First-principles data

| crystal | symmetry | system | method | remark | highest zone-center phonon frequency [cm-1] | expt. |
|---|---|---|---|---|---|---|
| SmInTe2 | R-3m | - | PET-OMat-S (machine-learned potential) | without LO-TO splitting | 138 | - |
| KNdS2 | R-3m | - | r2SCAN+rVV10 | without LO-TO splitting | 263 | - |
| La2PSb | #123 | - | PET-OMat-S (machine-learned potential) | without LO-TO splitting | 156 | - |
| ZrCo3B | #221 | - | BEEF-vdW | without LO-TO splitting | 662 | - |
| Fe2Ge3O8 | C2/m | - | r2SCAN+U | without LO-TO splitting | 760 | - |
| KIn(SeO3)2 | #62 | - | r²SCAN | without LO-TO splitting | 850 | - |
| clausthalite (lead selenide) | - | - | optB86b-vdW | without LO-TO splitting | 50 | zone-centre TO phonon = 44 cm⁻¹ (NaCl type, 77 K) |
| Mn2CoGe | #216 | under +4.5% shear between [110] and [001] | GGA-PBEsol | doubtful; without LO-TO splitting | 289 | - |
| Pb4TiO6 | #9 | - | r²SCAN | without LO-TO splitting | 747 | - |
| infinite-layer CaCuO2 | - | - | r²SCAN | without LO-TO splitting | 602 | CaCuO2 (infinite-layer, P4/mmm): highest zone-centre phonon = 573 cm⁻¹ (film, 300 K, infrared reflectivity) |
| neptunyl fluoride (NpO2F2) | #166 | +2% strain applied along the [11-20] axis | rVV10 | without LO-TO splitting | 914 | - |
| NbNi2 | #227 | - | HSE | without LO-TO splitting | 385 | - |
| nickel dioxide (NiO2) | #186 | - | r2SCAN+U+rVV10 | without LO-TO splitting | 703 | - |
| Co2Ni2InSb | P-6m2 | - | GGA-PBEsol | not the ground state; without LO-TO splitting | 261 | - |
| Co4NiPd3 | #166 | - | PET-OMat-S (machine-learned potential) | without LO-TO splitting | 289 | - |
| cesium silver indium chloride double perovskite | - | - | r2SCAN+rVV10 | without LO-TO splitting | 293 | highest zone-centre phonon = 298 cm⁻¹ (powder, Raman spectroscopy) |
| calcium hafnate (CaHfO3) | #127 | - | r²SCAN | has imaginary modes; without LO-TO splitting | 787 | - |
| LuMnAl | #74 | - | MACE-MPA-0 (machine-learned potential) | without LO-TO splitting | 286 | - |
| KInO2 | R3m | - | r²SCAN | without LO-TO splitting | 487 | - |
| B2NP | #115 | at p = 4 GPa | GFN1-xTB (tight binding) | without LO-TO splitting | 923 | - |
| rubidium hypophosphite (RbH2PO2) | #62 | - | r²SCAN | without LO-TO splitting | 2345 | - |
| Rb2HfIBr5 | #107 | under +0.75% shear between [110] and [001] | GGA-PBEsol | without LO-TO splitting | 198 | - |
| BaGe2S5 | #227 | - | r2SCAN+rVV10 | has imaginary modes; without LO-TO splitting | 467 | - |
| Hg2CdTe2Se | #36 | - | r2SCAN+rVV10 | without LO-TO splitting | 186 | - |